Simulation summary

Ta2W3Mo2 (R-3m), -2% biaxial strain in the (0001) plane
functional: PBEsol+DMFT
coefficient of the T-linear term in the electronic heat capacity: 6.153 mJ/(mol K²)

Ru2VTi3Si4 (Amm2)
functional: PBEsol+DMFT
coefficient of the T-linear term in the electronic heat capacity: 37.11 mJ/(mol K²)

cubic RuTe2, 1 GPa
functional: DFT-PBEsol
lowest zone-center optical phonon frequency (negative if imaginary): 100.8 cm^-1
average linear thermal expansion coefficient at 300 K: 6.683 10⁻⁶/K
Grüneisen parameter at 300 K: 1.526
constant-pressure heat capacity at 300 K: 71.34 J/(mol K)
standard entropy at 298.15 K: 96.09 J/(mol K)
measured: RuTe2 (Pa-3) at ambient pressure: heat capacity 72.42 J/(mol K) (powder, 298.15 K, adiabatic calorimetry), standard entropy 94.95 J/(mol K) (powder, 298.15 K, adiabatic calorimetry)

NiZnCaF6 (P4_2nm)
functional: r2SCAN+U
molar heat capacity at constant volume at 50 K: 34.2 J/(mol K)
molar heat capacity at constant volume at 100 K: 93.6 J/(mol K)
molar heat capacity at constant volume at 200 K: 165.6 J/(mol K)
molar heat capacity at constant volume at 298 K: 193.5 J/(mol K)
molar heat capacity at constant volume at 600 K: 216.0 J/(mol K)
molar heat capacity at constant volume at 1000 K: 221.4 J/(mol K)

Zn2IrGe (P6_3/mmc)
functional: DFT-r2SCAN
E_hull: 0.0 meV per atom
cohesive energy E_c: 3.76 eV/atom
N(E_F): 0.17 per eV per atom
unrenormalised electronic heat capacity coefficient: 1.60 mJ/(mol K²)
calculated density: 10.66 g/cm³
E_form (SOC): -0.264 eV/atom

B15Co65Cr6Hf14 metallic glass
functional: DFT-r2SCAN
remark: a learned potential made the glass
phonon entropy S_ph (T = 300 K): 3.43 k_B per atom
ZPVE: 42.5 meV per atom

GaAl2MoSc2 (C2/m)
functional: PBEsol+DMFT
coefficient of the T-linear term in the electronic heat capacity: 12.828 mJ/(mol K²)

Mo2FePt (Pmmm)
functional: DFT-r2SCAN
E_hull: 140 meV per atom
cohesive energy E_c: 5.45 eV/atom
N(E_F): 0.73 per eV per atom
unrenormalised electronic heat capacity coefficient: 6.84 mJ/(mol K²)
calculated density: 12.74 g/cm³
E_form (SOC): -0.046 eV/atom

GaPtNb (F-43m)
functional: PET-OMAD-S (machine-learned potential)
lowest zone-center optical phonon frequency (negative if imaginary): 193.9 cm^-1
average linear thermal expansion coefficient at 300 K: 7.506 10⁻⁶/K
Grüneisen parameter at 300 K: 1.734
constant-pressure heat capacity at 300 K: 71.31 J/(mol K)
standard entropy at 298.15 K: 97.65 J/(mol K)

SrCaO2 (R-3m)
functional: DFT-r2SCAN
standard entropy at 298.15 K: 93.12 J/(mol K)

In3Pd2Hf3(10-10) surface (P-62m), 6.4 Å thick
functional: PBEsol+DMFT
coefficient of the T-linear term in the electronic heat capacity: 13.312 mJ/(mol K²)

Ba2EuTaO6 (R-3)
functional: DFT-r2SCAN
molar heat capacity at constant volume at 50 K: 59 J/(mol K)
molar heat capacity at constant volume at 100 K: 120 J/(mol K)
molar heat capacity at constant volume at 200 K: 183 J/(mol K)
molar heat capacity at constant volume at 298 K: 211 J/(mol K)
molar heat capacity at constant volume at 600 K: 238 J/(mol K)
molar heat capacity at constant volume at 1000 K: 245 J/(mol K)

RbIO4 (I41/a)
functional: DFT-r2SCAN
vib. entropy (50 K): 28.8 J/(mol K)
vib. entropy (100 K): 70.8 J/(mol K)
vib. entropy (200 K): 132.6 J/(mol K)
vib. entropy (298 K): 177.0 J/(mol K)
vib. entropy (600 K): 267.6 J/(mol K)
vib. entropy (1000 K): 340.2 J/(mol K)

Ag4LaBa3 (Pm)
functional: DFT-r2SCAN
E_hull: 37 meV per atom
cohesive energy E_c: 2.92 eV/atom
N(E_F): 0.87 per eV per atom
unrenormalised electronic heat capacity coefficient: 16.48 mJ/(mol K²)
calculated density: 6.01 g/cm³

NiCuSb (P4/nmm)
functional: PBEsol+DMFT
coefficient of the T-linear term in the electronic heat capacity: 4.422 mJ/(mol K²)

Cu2YbSr2O4Cl2 (I4/mmm)
functional: r2SCAN+U
E_hull: 75 meV per atom
N(E_F): 0.52 per eV per atom
unrenormalised electronic heat capacity coefficient: 13.4 mJ/(mol K²)
calculated density: 5.95 g/cm³
E_form (SOC): -2.353 eV/atom

PuCr4Se8 (R-3m)
functional: DFT-r2SCAN
E_hull: 37 meV per atom
cohesive energy E_c: 3.86 eV/atom
N(E_F): 0.66 per eV per atom
unrenormalised electronic heat capacity coefficient: 20.4 mJ/(mol K²)
calculated density: 5.99 g/cm³
E_form (SOC): -0.987 eV/atom

InAg12Mg3 (P4/mmm)
functional: DFT-r2SCAN
E_hull: 5 meV per atom
cohesive energy E_c: 2.73 eV/atom
N(E_F): 0.27 per eV per atom
unrenormalised electronic heat capacity coefficient: 10.2 mJ/(mol K²)
calculated density: 8.69 g/cm³

CuSr2Si2O7 (P-42_1m)
functional: DFT-r2SCAN
molar heat capacity at constant volume at 50 K: 48 J/(mol K)
molar heat capacity at constant volume at 100 K: 106 J/(mol K)
molar heat capacity at constant volume at 200 K: 175 J/(mol K)
molar heat capacity at constant volume at 298 K: 215 J/(mol K)
molar heat capacity at constant volume at 600 K: 269 J/(mol K)
molar heat capacity at constant volume at 1000 K: 287 J/(mol K)

BaPd2Ga2Al (Cmcm)
functional: DFT-r2SCAN
E_hull: 39 meV per atom
cohesive energy E_c: 3.97 eV/atom
N(E_F): 0.42 per eV per atom
unrenormalised electronic heat capacity coefficient: 6.00 mJ/(mol K²)
calculated density: 7.14 g/cm³

MnRhPtAl (I-4m2)
functional: DFT-r2SCAN
E_hull: 66 meV per atom
cohesive energy E_c: 5.38 eV/atom
N(E_F): 0.14 per eV per atom
unrenormalised electronic heat capacity coefficient: 1.32 mJ/(mol K²)
calculated density: 11.23 g/cm³
E_form (SOC): -0.884 eV/atom

ThLi5O5 (C2/m)
functional: DFT-r2SCAN
E_hull: 192 meV per atom
cohesive energy E_c: 4.86 eV/atom
N(E_F): 0.25 per eV per atom
unrenormalised electronic heat capacity coefficient: 6.4 mJ/(mol K²)
calculated density: 4.33 g/cm³
E_form (SOC): -2.329 eV/atom

PaSc2Na3S6 (C2/m)
functional: DFT-r2SCAN
E_hull: 35 meV per atom
cohesive energy E_c: 4.84 eV/atom
N(E_F): 0.43 per eV per atom
unrenormalised electronic heat capacity coefficient: 12.0 mJ/(mol K²)
calculated density: 3.80 g/cm³
E_form (SOC): -1.895 eV/atom

CoAgF6 (P-1)
functional: r2SCAN+U+rVV10
molar heat capacity at constant volume at 50 K: 35.2 J/(mol K)
molar heat capacity at constant volume at 100 K: 84.8 J/(mol K)
molar heat capacity at constant volume at 200 K: 140.8 J/(mol K)
molar heat capacity at constant volume at 298 K: 166.4 J/(mol K)
molar heat capacity at constant volume at 600 K: 189.6 J/(mol K)
molar heat capacity at constant volume at 1000 K: 196.0 J/(mol K)